First-principles data

- RbNi2Se2 (I4/mmm): DFT-HSE06 computed bandgap energy 0.00 eV; vs experimental value: band gap = 0 eV (metallic, no gap)
- Gd$_{3}$Yb$_{3}$Tl$_{2}$N (R3m, #160): DFT-r2SCAN largest local moment 7.07 μB, volume magnetization μ$_{0M}$ 0.00 T, abs(P(E$_{F}$)) 0.0 %, lowest energy among non-FM spin configurations, referenced to FM -29 meV per magnetic atom
- Mg$_{5}$Ga$_{2}$ (Ibam, #72): DFT-r2SCAN volume 20.2 Å3/atom; vs experimental value: volume = 20.68 Å³/atom (diffraction)
- SrMnGeO5 (C2/c): r²SCAN+U largest local moment 2.50 μB, volume magnetization μ$_{0M}$ 0.00 T, lowest energy among non-FM spin configurations, referenced to FM -23 meV per magnetic atom
- CsAuSb (C2/m, #12): HSE06 with spin-orbit coupling computed bandgap energy 0.24 eV
- RbSnCl$_{3}$ (R3c, #161): HSEsol computed bandgap energy 3.59 eV
- Li$_{2}$BaCdAs$_{2}$ (Pmc2$_{1}$, #26): DFT-r2SCAN volume 23.4 Å3/atom
- TiRuAgCu (I-4m2, #119): DFT-PBEsol volume 14.0 Å3/atom